Task: estimate the DFT (r2SCAN) result for Na<sub>4</sub>Tl<sub>3</sub>CoO<sub>8</sub> in R-3m.
Answer: Tl-site V<sub>zz</sub> 17.0 ×10²¹ V/m², electric field gradient asymmetry η at the thallium nucleus 0.39, Co-site V<sub>zz</sub> -0.72 ×10²¹ V/m², electric field gradient asymmetry η at the cobalt nucleus 0.00, magnitude of the Co quadrupole coupling constant 7.36 MHz and highest zero-field quadrupole resonance frequency of the Co nuclei 1.58 MHz

Q: What does DFT (r2SCAN) give for Ca<sub>4</sub>Rh<sub>2</sub>Zn<sub>3</sub> in C2/m?
A: The DOS(E<sub>F</sub>) is 0.50 per eV per atom.

Q: What does PBEsol+DMFT give for Fe<sub>2</sub>Pd<sub>3</sub>Pt<sub>2</sub>Ni in Pmm2?
A: The largest screened d-shell local moment in the paramagnetic phase is 2.732 μB and the maximum short-time (τ = 0) d-shell moment is 2.892 μB.

Task: estimate the DFT (r2SCAN) result for rutile-type iridium(IV) oxide.
Answer: cell volume per atom 10.6 Å^3/atom
As measured, IrO2 (P42/mnm) has a volume of 10.68 Å³/atom (diffraction).

Q: What does hybrid DFT (HSE06) give for the (100) surface of TaRh2Zn in I4/mmm (6.1 Å film)?
A: The density of states within about 0.2 eV of the Fermi energy is 0.824 states/eV per atom.

Q: What does r2SCAN+rVV10 give for RuIrO5 in Cc?
A: The largest site-resolved magnetic moment is 0.80 μB, the spontaneous magnetization is 0.00 T, the magnitude of the spin polarization at the Fermi level is 0.00 % and the energy of the lowest non-ferromagnetic order relative to the ferromagnetic state is -52 meV per magnetic atom.

Task: estimate the r2SCAN+rVV10 result for C<sub>4</sub>H<sub>6</sub>O<sub>2</sub>S<sub>2</sub> in P-1.
Answer: m<sub>h</sub>* at 11° from [110] 4.1 mₑ, m<sub>h</sub>* at 7° from [1−10] 11 mₑ and effective hole mass along a direction tilted 7° from the normal to the a–b plane 31 mₑ

Q: What does DFT (r2SCAN) give for Li<sub>3</sub>ClF<sub>2</sub> in Immm?
A: The computed band gap is 7.49 eV.

Q: What does hybrid DFT (HSE06) give for 2H-tungsten(IV) telluride in P6<sub>3</sub>/mmc (+0.75% [11-20] uniaxial strain)?
A: The reflectance (589 nm) is 40.45 %, the index of refraction n for 589 nm light is 4.328, the k at 589 nm is 0.827, the index of refraction n for 193 nm light is 1.572 and the k at 193 nm is 2.523.

Q: What does DFT (r2SCAN) give for the In 3d level in ordered InSb<sub>0.5</sub>As<sub>0.5</sub> in P-4m2 (reference: indium, in space group 139)?
A: The E<sub>B</sub> referred to the Fermi level is 444.00 eV, the XPS binding energy shift is 0.10 eV, the initial-state contribution to the core-level shift is -0.17 eV and the screening contribution to ΔE<sub>B</sub> is 0.28 eV.

Q: What does hybrid DFT (HSE06) give for a vacancy on the oxygen site (V<sub>O</sub>) in non-crystalline La<sub>2</sub>O<sub>3</sub> (remark: this method failed its lab check; a learned potential made the glass)?
A: The σ[ε(+2/+1)] over sites, level referenced to the VBM is 0.30 eV, the σ[ε(+1/0)] over sites, level referenced to the VBM is 0.11 eV and the σ[ε(0/-2)] over sites, level referenced to the VBM is 0.11 eV.

Task: estimate the r2SCAN+rVV10 with HSE06 band edges result for As on Ge's site in GeSb2Te4 in R3m (in the growth that favours it most) (remark: further charges may be stable).
Answer: ΔE<sub>f</sub>(q = +1) with the Fermi energy at the VBM 0.41 eV and ΔE<sub>f</sub>(q = -1) with the Fermi energy at the VBM 1.02 eV